{"formula": "AgGaSeS", "sg": "I2_12_12_1, #24", "xc": "DFT (r2SCAN)", "gap slope with pressure [meV/GPa]": 55.2, "calculated gap slope with log volume [eV]": -3.39, "calculated least direct gap slope with log volume [eV]": -3.39, "hydrostatic bulk modulus [GPa]": 61.4}
{"formula": "Bi3NF6", "sg": "Pbcm", "xc": "DFT (r2SCAN)", "gap slope with pressure [meV/GPa]": -44.6, "calculated gap slope with log volume [eV]": 2.88, "calculated least direct gap slope with log volume [eV]": 2.82, "hydrostatic bulk modulus [GPa]": 64.6}
{"formula": "Ba3Sb2O6", "sg": "P-1, #2", "xc": "DFT (r2SCAN)", "gap slope with pressure [meV/GPa]": -40.5, "calculated gap slope with log volume [eV]": 1.77, "calculated least direct gap slope with log volume [eV]": 2.56, "hydrostatic bulk modulus [GPa]": 43.6}
{"formula": "NH4BAsO4F", "sg": "Cc, #9", "xc": "r²SCAN+rVV10", "gap slope with pressure [meV/GPa]": 60.9, "calculated gap slope with log volume [eV]": -2.38, "calculated least direct gap slope with log volume [eV]": -2.38, "hydrostatic bulk modulus [GPa]": 39.2}
{"formula": "Co5GaS8", "sg": "F-43m, #216", "xc": "DFT (r2SCAN)", "gap slope with pressure [meV/GPa]": -15.3, "calculated gap slope with log volume [eV]": 1.77, "calculated least direct gap slope with log volume [eV]": 0.79, "log moment slope with log volume": 0.99, "hydrostatic bulk modulus [GPa]": 116}
{"formula": "MgNiP4O12", "sg": "C2/c, #15", "xc": "r²SCAN+U", "gap slope with pressure [meV/GPa]": 18.1, "calculated gap slope with log volume [eV]": -1.25, "log moment slope with log volume": -0.02, "hydrostatic bulk modulus [GPa]": 68.8}
{"formula": "Ca2CuO3 (dicalcium cuprate)", "sg": "Immm, #71", "xc": "DFT (r2SCAN)", "gap slope with pressure [meV/GPa]": -1.0, "calculated gap slope with log volume [eV]": 0.12, "calculated least direct gap slope with log volume [eV]": -0.10, "log moment slope with log volume": 0.19, "hydrostatic bulk modulus [GPa]": 120}
{"formula": "K3MoF6 (potassium hexafluoromolybdate(III))", "sg": "Fm-3m, #225", "xc": "r²SCAN+U", "gap slope with pressure [meV/GPa]": 37.3, "calculated gap slope with log volume [eV]": -1.49, "calculated least direct gap slope with log volume [eV]": -1.88, "log moment slope with log volume": 0.02, "hydrostatic bulk modulus [GPa]": 39.9}
{"formula": "BaCuInP2", "sg": "C2/m, #12", "xc": "DFT (r2SCAN)", "gap slope with pressure [meV/GPa]": 15.0, "calculated gap slope with log volume [eV]": -0.78, "calculated least direct gap slope with log volume [eV]": -2.22, "hydrostatic bulk modulus [GPa]": 51.9}
{"formula": "Sr2TaMoO6", "sg": "Fm-3m, #225", "xc": "r²SCAN+U", "gap slope with pressure [meV/GPa]": -30.3, "calculated gap slope with log volume [eV]": 5.31, "calculated least direct gap slope with log volume [eV]": 4.30, "log moment slope with log volume": 0.30, "hydrostatic bulk modulus [GPa]": 175}
{"formula": "BiSe2", "sg": "C2/m", "xc": "r²SCAN+rVV10", "gap slope with pressure [meV/GPa]": -67.8, "calculated gap slope with log volume [eV]": 1.67, "calculated least direct gap slope with log volume [eV]": 1.47, "hydrostatic bulk modulus [GPa]": 24.6}
{"formula": "C14H8N2O2", "sg": "P2_1/c, #14", "xc": "r²SCAN+rVV10", "gap slope with pressure [meV/GPa]": -90.2, "calculated gap slope with log volume [eV]": 1.12, "calculated least direct gap slope with log volume [eV]": 0.79, "hydrostatic bulk modulus [GPa]": 12.4}
{"formula": "SeS (selenium monosulfide)", "sg": "C2, #5", "xc": "r²SCAN+rVV10", "gap slope with pressure [meV/GPa]": 91.0, "calculated gap slope with log volume [eV]": -1.00, "hydrostatic bulk modulus [GPa]": 11.0}
{"formula": "C8H6AgN3O2", "sg": "P2_1/c, #14", "xc": "r²SCAN+rVV10", "gap slope with pressure [meV/GPa]": -43.2, "calculated gap slope with log volume [eV]": 0.66, "calculated least direct gap slope with log volume [eV]": 0.66, "hydrostatic bulk modulus [GPa]": 15.4}
{"formula": "CaCuScTe2Se", "sg": "Cmcm", "xc": "DFT (r2SCAN)", "gap slope with pressure [meV/GPa]": -41.4, "calculated gap slope with log volume [eV]": 2.17, "calculated least direct gap slope with log volume [eV]": 1.64, "hydrostatic bulk modulus [GPa]": 52.3}
{"formula": "FeAl2(PO4)3", "sg": "P1, #1", "xc": "r²SCAN+U", "gap slope with pressure [meV/GPa]": 18.0, "calculated gap slope with log volume [eV]": -0.20, "log moment slope with log volume": 0.01, "hydrostatic bulk modulus [GPa]": 11.1}
{"formula": "orthorhombic perovskite sodium manganese trifluoride", "xc": "r²SCAN+U", "gap slope with pressure [meV/GPa]": 13.8, "calculated gap slope with log volume [eV]": -0.91, "calculated least direct gap slope with log volume [eV]": -1.07, "log moment slope with log volume": 0.04, "hydrostatic bulk modulus [GPa]": 66.2}
{"formula": "Ga4SiO8", "sg": "C2/m, #12", "xc": "DFT (r2SCAN)", "gap slope with pressure [meV/GPa]": 49.0, "calculated gap slope with log volume [eV]": -8.59, "calculated least direct gap slope with log volume [eV]": -8.89, "hydrostatic bulk modulus [GPa]": 175}
{"formula": "orthorhombic bismuth metasilicate", "sg": "Cmc2_1, #36", "xc": "DFT (r2SCAN)", "gap slope with pressure [meV/GPa]": 16.8, "calculated gap slope with log volume [eV]": -1.26, "calculated least direct gap slope with log volume [eV]": -1.26, "hydrostatic bulk modulus [GPa]": 74.8, "measured": "Bi2SiO5 (monoclinic ferroelectric, Cc): bulk modulus = 69 GPa (300 K, high-pressure synchrotron powder XRD)"}
{"formula": "Sr5Sb4", "sg": "Cmce, #64", "xc": "r²SCAN+rVV10", "gap slope with pressure [meV/GPa]": -40.2, "calculated gap slope with log volume [eV]": 1.46, "calculated least direct gap slope with log volume [eV]": 0.96, "hydrostatic bulk modulus [GPa]": 36.4}
{"formula": "FeSi4P4", "sg": "P1, #1", "xc": "DFT (r2SCAN)", "gap slope with pressure [meV/GPa]": 4.2, "calculated gap slope with log volume [eV]": -0.50, "calculated least direct gap slope with log volume [eV]": -0.11, "hydrostatic bulk modulus [GPa]": 120}